Reported measurements

C12H6BN2S2 (P-1, 46 atoms per cell, 173 K, diffraction) by measurement -> cell volume 576.2 Å³
C8H16HgMnN12S8 (I-4, Z = 2, 293 K, diffraction) by measurement -> cell volume 1268 Å³
MnInCu2 (Fm-3m, 16 atoms per cell, diffraction) by measurement -> cell volume 236.8 Å³
Mn3O4 (I41/amd, Z = 4, diffraction) by measurement -> cell volume 313.8 Å³
Ni3B7IO13 (F-43c, Z = 8, diffraction) by measurement -> cell volume 1747 Å³
Co3Ta (α, fcc, Pm-3m, Z = 1) by measurement -> cell volume 48.51 Å³
SrF2 (fluorite type, Fm-3m, Z = 4) by measurement -> cell volume 193.5 Å³
DyH3 (hexagonal, P63/mmc, Z = 2, 298 K) by measurement -> cell volume 77.2 Å³
TaCo2 (Fd-3m, Z = 8, diffraction) by measurement -> cell volume 302.1 Å³
CaKRu4P4 (1144-type tetragonal, P4/mmm, Z = 1, 300 K, powder XRD) by measurement -> cell volume 178.8 Å³
CN5S5O3F (P-1, 30 atoms per cell, diffraction) by measurement -> cell volume 466.7 Å³
C9H8Cl3NO2 (P-1, 46 atoms per cell, 298 K, diffraction) by measurement -> cell volume 547 Å³
LuB2Ru3 (P6/mmm, 6 atoms per cell, diffraction) by measurement -> cell volume 77.27 Å³
BaSn5 (hexagonal, P6/mmm, 6 atoms per cell, single crystal, 300 K, single-crystal X-ray diffraction) by measurement -> cell volume 177.2 Å³
Cu2H4C5SNCl (Pc, Z = 2, 298 K, diffraction) by measurement -> cell volume 351.5 Å³
Rb2AgVSe4 (Fddd, 64 atoms per cell) by measurement -> cell volume 1965 Å³
Ir (fcc, Fm-3m, 4 atoms per cell, 298 K) by measurement -> cell volume 56.6 Å³
Sr7Cu44As23 (Fm-3m, Z = 4, 295 K, diffraction) by measurement -> cell volume 4697 Å³
CaCu3Ir4O12 (Im-3, 40 atoms per cell) by measurement -> cell volume 417.5 Å³
CuH4C2S2N2O2 (Pnma, 52 atoms per cell, 295 K, diffraction) by measurement -> cell volume 744.8 Å³
SnHfS3 (Pnma, Z = 4, diffraction) by measurement -> cell volume 468.4 Å³
K2Hg7 (P-3m1, 9 atoms per cell, Rietveld refinement of powder diffraction data) by measurement -> cell volume 250.6 Å³
Cs2NaYbCl6 (cubic elpasolite, Fm-3m, 40 atoms per cell, 300 K) by measurement -> cell volume 1215 Å³
FeSb (NiAs type, P63/mmc, 4 atoms per cell, Fe-rich side of the phase field) by measurement -> cell volume 74.83 Å³
Nd2Sn2O7 (pyrochlore, Fd-3m, Z = 8) by measurement -> cell volume 1182 Å³
Sb6S2O15 (Ccc2, 92 atoms per cell, 296 K, diffraction) by measurement -> cell volume 1335 Å³
CdGeP2 (chalcopyrite, I-42d, Z = 4) by measurement -> cell volume 355.2 Å³
Mg5Si16Pt10 (F-43m, 124 atoms per cell, diffraction) by measurement -> cell volume 1986 Å³
TiC (fcc, Fm-3m, 8 atoms per cell) by measurement -> cell volume 81.18 Å³
PbTe (cubic, Fm-3m, Z = 4) by measurement -> cell volume 267.5 Å³
ZnCu3BrO6F (P63/mmc, 24 atoms per cell, 298 K, diffraction) by measurement -> cell volume 359.8 Å³
ZrNi3 (P63/mmc, Z = 2, diffraction) by measurement -> cell volume 105 Å³